Computed values

trigonal NaSr3Gd(PO4)3F [P-3] was studied in r²SCAN, where its heat capacity at 50 K and constant volume equals 76 J/(mol K), its heat capacity at 100 K and constant volume equals 189 J/(mol K), its heat capacity at 200 K and constant volume equals 309 J/(mol K), its heat capacity at 298 K and constant volume equals 374 J/(mol K), its heat capacity at 600 K and constant volume equals 466 J/(mol K) and its heat capacity at 1000 K and constant volume equals 500 J/(mol K).
Within r²SCAN, wolframite-type GaTaO4 [P2/c] is found to have a heat capacity at 50 K and constant volume of 12.6 J/(mol K), a heat capacity at 100 K and constant volume of 40.2 J/(mol K), a heat capacity at 200 K and constant volume of 85.2 J/(mol K), a heat capacity at 298 K and constant volume of 110.4 J/(mol K), a heat capacity at 600 K and constant volume of 137.4 J/(mol K) and a heat capacity at 1000 K and constant volume of 144.6 J/(mol K).
Within r²SCAN, cubic Y4PtGa12 [Im-3m] is found to have a heat capacity at 50 K and constant volume of 144 J/(mol K), a heat capacity at 100 K and constant volume of 301 J/(mol K), a heat capacity at 200 K and constant volume of 386 J/(mol K), a heat capacity at 298 K and constant volume of 406 J/(mol K), a heat capacity at 600 K and constant volume of 420 J/(mol K) and a heat capacity at 1000 K and constant volume of 422 J/(mol K).
rhombohedral C2H3O3PPb [R-3] was studied in r²SCAN+rVV10, where its heat capacity at 50 K and constant volume equals 41 J/(mol K), its heat capacity at 100 K and constant volume equals 72 J/(mol K), its heat capacity at 200 K and constant volume equals 108 J/(mol K), its heat capacity at 298 K and constant volume equals 134 J/(mol K), its heat capacity at 600 K and constant volume equals 183 J/(mol K) and its heat capacity at 1000 K and constant volume equals 212 J/(mol K).
Within r²SCAN, Ca5Si2O8(SO4) [Pnma] is found to have a heat capacity at 50 K and constant volume of 52 J/(mol K), a heat capacity at 100 K and constant volume of 150 J/(mol K), a heat capacity at 200 K and constant volume of 278 J/(mol K), a heat capacity at 298 K and constant volume of 350 J/(mol K), a heat capacity at 600 K and constant volume of 444 J/(mol K) and a heat capacity at 1000 K and constant volume of 476 J/(mol K).
Within r²SCAN, monoclinic Ca2N2S [C2/c] is found to have a heat capacity at 50 K and constant volume of 19.5 J/(mol K), a heat capacity at 100 K and constant volume of 58.5 J/(mol K), a heat capacity at 200 K and constant volume of 94.5 J/(mol K), a heat capacity at 298 K and constant volume of 106.0 J/(mol K), a heat capacity at 600 K and constant volume of 116.5 J/(mol K) and a heat capacity at 1000 K and constant volume of 121.0 J/(mol K).
rock-salt BaS [Fm-3m] was studied in r²SCAN+rVV10, where its heat capacity at 50 K and constant volume equals 19.8 J/(mol K), its heat capacity at 100 K and constant volume equals 36.4 J/(mol K), its heat capacity at 200 K and constant volume equals 45.8 J/(mol K), its heat capacity at 298 K and constant volume equals 48.0 J/(mol K), its heat capacity at 600 K and constant volume equals 49.4 J/(mol K) and its heat capacity at 1000 K and constant volume equals 49.8 J/(mol K). Measurements on BaS (Fm-3m) find a heat capacity of 49 J/(mol K) (298 K).
Within r²SCAN, monoclinic aluminum tantalate (AlTaO4) [P2_1/c] is found to have a heat capacity at 50 K and constant volume of 11.4 J/(mol K), a heat capacity at 100 K and constant volume of 34.8 J/(mol K), a heat capacity at 200 K and constant volume of 79.2 J/(mol K), a heat capacity at 298 K and constant volume of 106.2 J/(mol K), a heat capacity at 600 K and constant volume of 135.6 J/(mol K) and a heat capacity at 1000 K and constant volume of 144.0 J/(mol K). Measurements on AlTaO4 (C2/m) find a heat capacity of 97.08 J/(mol K) (polycrystal, 273 K, DSC).
Within r²SCAN, NZP-type KZr2(AsO4)3 is found to have a heat capacity at 50 K and constant volume of 76 J/(mol K), a heat capacity at 100 K and constant volume of 162 J/(mol K), a heat capacity at 200 K and constant volume of 274 J/(mol K), a heat capacity at 298 K and constant volume of 331 J/(mol K), a heat capacity at 600 K and constant volume of 407 J/(mol K) and a heat capacity at 1000 K and constant volume of 432 J/(mol K).
Within r²SCAN+rVV10, orthorhombic BaSrZnS3 [Pnma] is found to have a heat capacity at 50 K and constant volume of 45.0 J/(mol K), a heat capacity at 100 K and constant volume of 94.8 J/(mol K), a heat capacity at 200 K and constant volume of 130.2 J/(mol K), a heat capacity at 298 K and constant volume of 140.4 J/(mol K), a heat capacity at 600 K and constant volume of 147.0 J/(mol K) and a heat capacity at 1000 K and constant volume of 148.8 J/(mol K).
Within r²SCAN, triclinic MnAl2SeS3 [P1] is found to have a heat capacity at 50 K and constant volume of 37.1 J/(mol K), a heat capacity at 100 K and constant volume of 81.2 J/(mol K), a heat capacity at 200 K and constant volume of 131.6 J/(mol K), a heat capacity at 298 K and constant volume of 151.9 J/(mol K), a heat capacity at 600 K and constant volume of 168.0 J/(mol K) and a heat capacity at 1000 K and constant volume of 172.2 J/(mol K).
Within r²SCAN+rVV10, orthorhombic RbPSeS2 [Immm] is found to have a heat capacity at 50 K and constant volume of 48.0 J/(mol K), a heat capacity at 100 K and constant volume of 76.5 J/(mol K), a heat capacity at 200 K and constant volume of 100.5 J/(mol K), a heat capacity at 298 K and constant volume of 110.5 J/(mol K), a heat capacity at 600 K and constant volume of 120.5 J/(mol K) and a heat capacity at 1000 K and constant volume of 123.0 J/(mol K).
Within r²SCAN, hexagonal Hf5GaSn3 [P6_3/mcm] is found to have a heat capacity at 50 K and constant volume of 89.1 J/(mol K), a heat capacity at 100 K and constant volume of 166.5 J/(mol K), a heat capacity at 200 K and constant volume of 207.0 J/(mol K), a heat capacity at 298 K and constant volume of 216.0 J/(mol K), a heat capacity at 600 K and constant volume of 222.3 J/(mol K) and a heat capacity at 1000 K and constant volume of 224.1 J/(mol K).
orthorhombic BaGd2Te4 [Pnma] was studied in r²SCAN+rVV10, where its heat capacity at 50 K and constant volume equals 100.8 J/(mol K), its heat capacity at 100 K and constant volume equals 149.1 J/(mol K), its heat capacity at 200 K and constant volume equals 167.3 J/(mol K), its heat capacity at 298 K and constant volume equals 171.5 J/(mol K), its heat capacity at 600 K and constant volume equals 173.6 J/(mol K) and its heat capacity at 1000 K and constant volume equals 174.3 J/(mol K).
trigonal YAgS2 [P3m1] was studied in r²SCAN, where its heat capacity at 50 K and constant volume equals 34.4 J/(mol K), its heat capacity at 100 K and constant volume equals 62.4 J/(mol K), its heat capacity at 200 K and constant volume equals 86.4 J/(mol K), its heat capacity at 298 K and constant volume equals 93.2 J/(mol K), its heat capacity at 600 K and constant volume equals 98.0 J/(mol K) and its heat capacity at 1000 K and constant volume equals 99.2 J/(mol K).
tetragonal C2HK5N4 [P4/ncc] was studied in r²SCAN+rVV10, where its heat capacity at 50 K and constant volume equals 70 J/(mol K), its heat capacity at 100 K and constant volume equals 145 J/(mol K), its heat capacity at 200 K and constant volume equals 200 J/(mol K), its heat capacity at 298 K and constant volume equals 227 J/(mol K), its heat capacity at 600 K and constant volume equals 264 J/(mol K) and its heat capacity at 1000 K and constant volume equals 282 J/(mol K).
Within r²SCAN+U, orthorhombic Ga2VO4 [Imma] is found to have a heat capacity at 50 K and constant volume of 11.2 J/(mol K), a heat capacity at 100 K and constant volume of 43.4 J/(mol K), a heat capacity at 200 K and constant volume of 100.1 J/(mol K), a heat capacity at 298 K and constant volume of 130.9 J/(mol K), a heat capacity at 600 K and constant volume of 161.7 J/(mol K) and a heat capacity at 1000 K and constant volume of 169.4 J/(mol K).
Within r²SCAN, half-Heusler TiIrSb is found to have a heat capacity at 50 K and constant volume of 17.4 J/(mol K), a heat capacity at 100 K and constant volume of 44.1 J/(mol K), a heat capacity at 200 K and constant volume of 64.2 J/(mol K), a heat capacity at 298 K and constant volume of 69.6 J/(mol K), a heat capacity at 600 K and constant volume of 73.5 J/(mol K) and a heat capacity at 1000 K and constant volume of 74.4 J/(mol K).
Within r²SCAN, orthorhombic RbSr4(BO3)3 [Ama2] is found to have a heat capacity at 50 K and constant volume of 65 J/(mol K), a heat capacity at 100 K and constant volume of 160 J/(mol K), a heat capacity at 200 K and constant volume of 252 J/(mol K), a heat capacity at 298 K and constant volume of 301 J/(mol K), a heat capacity at 600 K and constant volume of 372 J/(mol K) and a heat capacity at 1000 K and constant volume of 403 J/(mol K).
hexagonal SrIn2 [P6_3/mmc] was studied in r²SCAN, where its heat capacity at 50 K and constant volume equals 39.3 J/(mol K), its heat capacity at 100 K and constant volume equals 62.1 J/(mol K), its heat capacity at 200 K and constant volume equals 71.4 J/(mol K), its heat capacity at 298 K and constant volume equals 73.2 J/(mol K), its heat capacity at 600 K and constant volume equals 74.4 J/(mol K) and its heat capacity at 1000 K and constant volume equals 74.7 J/(mol K).
rhombohedral RbLaS2 [R-3m] was studied in r²SCAN+rVV10, where its heat capacity at 50 K and constant volume equals 36.4 J/(mol K), its heat capacity at 100 K and constant volume equals 68.8 J/(mol K), its heat capacity at 200 K and constant volume equals 89.6 J/(mol K), its heat capacity at 298 K and constant volume equals 94.8 J/(mol K), its heat capacity at 600 K and constant volume equals 98.4 J/(mol K) and its heat capacity at 1000 K and constant volume equals 99.2 J/(mol K).
Within r²SCAN, cubic copper nitride (Cu3N) is found to have a heat capacity at 50 K and constant volume of 30.0 J/(mol K), a heat capacity at 100 K and constant volume of 54.0 J/(mol K), a heat capacity at 200 K and constant volume of 73.2 J/(mol K), a heat capacity at 298 K and constant volume of 83.6 J/(mol K), a heat capacity at 600 K and constant volume of 94.4 J/(mol K) and a heat capacity at 1000 K and constant volume of 97.6 J/(mol K). In experiments on Cu3N (Pm-3m), the heat capacity is 90.8 J/(mol K) (298 K).
tetragonal K3(SeO4)F [I4/mcm] was studied in r²SCAN, where its heat capacity at 50 K and constant volume equals 65.7 J/(mol K), its heat capacity at 100 K and constant volume equals 121.5 J/(mol K), its heat capacity at 200 K and constant volume equals 165.6 J/(mol K), its heat capacity at 298 K and constant volume equals 185.4 J/(mol K), its heat capacity at 600 K and constant volume equals 210.6 J/(mol K) and its heat capacity at 1000 K and constant volume equals 218.7 J/(mol K).
Within r²SCAN, matlockite-type neodymium oxychloride (NdOCl) is found to have a heat capacity at 50 K and constant volume of 16.5 J/(mol K), a heat capacity at 100 K and constant volume of 37.5 J/(mol K), a heat capacity at 200 K and constant volume of 57.3 J/(mol K), a heat capacity at 298 K and constant volume of 65.4 J/(mol K), a heat capacity at 600 K and constant volume of 72.0 J/(mol K) and a heat capacity at 1000 K and constant volume of 73.8 J/(mol K).
rhombohedral FeCrO3 [R-3] was studied in r²SCAN+U, where its heat capacity at 50 K and constant volume equals 6.0 J/(mol K), its heat capacity at 100 K and constant volume equals 27.0 J/(mol K), its heat capacity at 200 K and constant volume equals 68.5 J/(mol K), its heat capacity at 298 K and constant volume equals 92.0 J/(mol K), its heat capacity at 600 K and constant volume equals 115.0 J/(mol K) and its heat capacity at 1000 K and constant volume equals 121.0 J/(mol K).
Within r²SCAN+rVV10, monoclinic titanium tetrafluoride (TiF4) [C2/c] is found to have a heat capacity at 50 K and constant volume of 22.5 J/(mol K), a heat capacity at 100 K and constant volume of 50.5 J/(mol K), a heat capacity at 200 K and constant volume of 82.5 J/(mol K), a heat capacity at 298 K and constant volume of 98.5 J/(mol K), a heat capacity at 600 K and constant volume of 116.0 J/(mol K) and a heat capacity at 1000 K and constant volume of 121.5 J/(mol K). In experiments on TiF4 (Pnma), the heat capacity is 114.3 J/(mol K) (298.15 K).
HfTi3N4 [Cmmm] was studied in r²SCAN, where its heat capacity at 50 K and constant volume equals 15.2 J/(mol K), its heat capacity at 100 K and constant volume equals 54.4 J/(mol K), its heat capacity at 200 K and constant volume equals 116.8 J/(mol K), its heat capacity at 298 K and constant volume equals 151.2 J/(mol K), its heat capacity at 600 K and constant volume equals 184.8 J/(mol K) and its heat capacity at 1000 K and constant volume equals 194.4 J/(mol K).
Within r²SCAN, monoclinic YGeF7 [P2_1/c] is found to have a heat capacity at 50 K and constant volume of 29.7 J/(mol K), a heat capacity at 100 K and constant volume of 82.8 J/(mol K), a heat capacity at 200 K and constant volume of 150.3 J/(mol K), a heat capacity at 298 K and constant volume of 181.8 J/(mol K), a heat capacity at 600 K and constant volume of 211.5 J/(mol K) and a heat capacity at 1000 K and constant volume of 219.6 J/(mol K).
Within r²SCAN, monoclinic NaGeO(AsO4) [C2/c] is found to have a heat capacity at 50 K and constant volume of 16.8 J/(mol K), a heat capacity at 100 K and constant volume of 56.8 J/(mol K), a heat capacity at 200 K and constant volume of 113.6 J/(mol K), a heat capacity at 298 K and constant volume of 144.8 J/(mol K), a heat capacity at 600 K and constant volume of 180.8 J/(mol K) and a heat capacity at 1000 K and constant volume of 192.0 J/(mol K).
Within r²SCAN, rhombohedral Li16Ta2ON8 [R-3] is found to have a heat capacity at 50 K and constant volume of 30 J/(mol K), a heat capacity at 100 K and constant volume of 127 J/(mol K), a heat capacity at 200 K and constant volume of 343 J/(mol K), a heat capacity at 298 K and constant volume of 475 J/(mol K), a heat capacity at 600 K and constant volume of 613 J/(mol K) and a heat capacity at 1000 K and constant volume of 651 J/(mol K).
Within r²SCAN, tetragonal Sr2CoN2 [I4/mmm] is found to have a heat capacity at 50 K and constant volume of 27.0 J/(mol K), a heat capacity at 100 K and constant volume of 64.5 J/(mol K), a heat capacity at 200 K and constant volume of 95.0 J/(mol K), a heat capacity at 298 K and constant volume of 107.0 J/(mol K), a heat capacity at 600 K and constant volume of 119.0 J/(mol K) and a heat capacity at 1000 K and constant volume of 122.5 J/(mol K).
orthorhombic CaFeOSe [Cmc2_1] was studied in r²SCAN, where its heat capacity at 50 K and constant volume equals 23.6 J/(mol K), its heat capacity at 100 K and constant volume equals 52.8 J/(mol K), its heat capacity at 200 K and constant volume equals 78.0 J/(mol K), its heat capacity at 298 K and constant volume equals 88.0 J/(mol K), its heat capacity at 600 K and constant volume equals 96.4 J/(mol K) and its heat capacity at 1000 K and constant volume equals 98.4 J/(mol K).